- B1 lanthanum phosphide: DFT-PBEsol cell volume per atom 27 Å³ per atom [experiment: volume = 27.34 Å³/atom (diffraction)]
- InAl3P4 [P-43m]: GFN1-xTB (tight binding) cell volume per atom 23 Å³ per atom
- cubic CaZn3O4 [P-43m]: SevenNet-l3i5 (machine-learned potential) cell volume per atom 14 Å³ per atom
- cubic perovskite strontium hafnate: an optimally tuned hybrid with spin-orbit coupling calculated bandgap 6.1 eV [experiment: band gap = 6.1 eV (cubic perovskite)]
- tetragonal lutetium arsenate [I4_1/amd]: DFT-PBEsol effective mass of electrons 0.41 m₀
- La2NiTcO6 [P63/mmc]: r²SCAN+rVV10 calculated bandgap 1.1 eV
- orthorhombic rubidium copper trifluoride [Pbam]: DFT-r2SCAN formation energy from the elements -2.4 eV atom⁻¹
- Ni3Pb2S2 [R-3m]: phonons alone in PBEsol, at 300 K electron mean free path at 300 K 7.4 nm
- thortveitite-type Mg2As2O7 [C2/m]: DFT-PBE formation energy from the elements -1.8 eV atom⁻¹
- rock-salt lanthanum monosulfide, (001) in-plane biaxial strain of +1%: DFT-r2SCAN density of states within about 0.2 eV of the Fermi energy 0.574 states/eV per atom, average Fermi velocity 6.991 10⁵ m/s, direction-averaged ωp 5.730 eV, ωp (basal plane) 5.678 eV, Drude plasma frequency for light polarized along c 5.833 eV, directionally averaged resistivity–mean free path product 11.46 10⁻¹⁶ Ω m²
- orthorhombic Hf3Rh2Si3 [Cmcm]: DFT-PBE total magnetic moment per atom 0.0 μB per atom
- monoclinic HfTi2VO8 [P2/m]: DFT-PBEsol formation energy from the elements -3.0 eV atom⁻¹
- PbFCl-type lanthanum fluorosulfide: optB88-vdW cell volume per atom 19 Å³ per atom [experiment: volume = 19.09 Å³/atom (diffraction)]
- cubic indium(I) chloride [Fm-3m]: optB86b-vdW density ρ 3.90 g/cc, energy relative to the most stable decomposition products 51 meV atom⁻¹ [experiment: InCl (P213): density = 4180 kg/m³ (298 K)]
- LaYOsIr3 [R-3m]: DFT-r2SCAN cell volume per atom 19 Å³ per atom
- Te in 4 µm of silicon, doped to 5e14 cm⁻³: VASP (PBE, one k-point) energy of the first level measured from the valence-band edge 0.506 eV, position of the last level below the conduction band minimum (CBM) 0.382 eV, dark current density (log10) -16.5 A/cm²
- orthorhombic Cs2HfSe3 [Cmcm]: r²SCAN+rVV10 dn_avg/dP 40.90 10⁻³ per GPa, max. stress optical coefficient (SOC) 37.89 per TPa, maximum acousto-optical figure of merit n⁶p²/(ρv³) for longitudinal sound waves 137.8 10⁻¹⁵ s³/kg, maximum Brillouin figure of merit n⁷p²/(ρv) 1149.5 10⁻⁹ m² s/kg
- ScCuSn [F-43m]: DFT-PBEsol density of states within about 0.2 eV of the Fermi energy 0.171 states/eV per atom, average Fermi velocity 3.941 10⁵ m/s, G_Hill 58.07 GPa, VRH-averaged elastic modulus E 144.7 GPa, single-crystal elastic constant C11 169.8 GPa, single-crystal elastic constant C12 57.52 GPa
- Ga2AlN3 [P-3m1], on the lattice of Sc2AlN3: DFT-HSE06 calculated bandgap 2.0 eV [experiment: Ga2AlN3 (alloy, P63mc): band gap = 4.09 eV (film, photoluminescence peak)]
- monoclinic iron tetraphosphide [P2_1/c]: DFT-r2SCAN total magnetic moment per atom 0.0 μB per atom
- KSn(SO4)F [P-1]: r²SCAN+rVV10 cell volume per atom 16 Å³ per atom [experiment: volume = 16.49 Å³/atom (diffraction)]
- cubic AgCuAl [F-43m]: DFT (LDA) lowest Γ-point phonon frequency excluding acoustic modes (imaginary reported as negative) 180.4 cm^-1
- orthorhombic MoFeSi [Cmcm]: DFT-PBE formation energy from the elements -0.4 eV atom⁻¹
- orthorhombic KCaBi [Pnma]: DFT-r2SCAN formation energy from the elements -0.9 eV atom⁻¹
- NbMn2As [Fm-3m]: DFT-PBE formation energy from the elements -0.1 eV atom⁻¹
- 1T-hafnium diselenide: DFT-PBE calculated direct band gap 1.510 eV [experiment: smallest direct gap = 2.02 eV (1T, reflectivity)]
- tetragonal CoGa3 [P4_2/mnm], spin-restricted: DFT-r2SCAN density ρ 7.28 g/cc, energy of cohesion 3.49 eV atom⁻¹, N(EF) 0.196 per eV per atom
- orthorhombic LaNi2Th2N5 [Immm]: DFT-PBEsol calculated bandgap 0.0 eV
- rhombohedral LiYS2 [R-3m]: r²SCAN+rVV10 density ρ 3.30 g/cc, energy relative to the most stable decomposition products -51 meV atom⁻¹, energy of cohesion 5.17 eV atom⁻¹
- Li2CrMoO4 [Imma]: r²SCAN+U density ρ 4.93 g/cc, energy relative to the most stable decomposition products 18 meV atom⁻¹
- rhombohedral zinc germanium nitride [R-3m]: DFT-PBE lowest Γ-point phonon frequency excluding acoustic modes (imaginary reported as negative) 119.1 cm^-1
- zinc-blende silver bromide: DFT-HSE06 calculated minimum vertical gap between the valence and conduction bands 2.43 eV [experiment: AgBr (phase not stated): smallest direct gap = 4.44 eV (4.2 K, exciton peak plus binding energy, optical absorption)]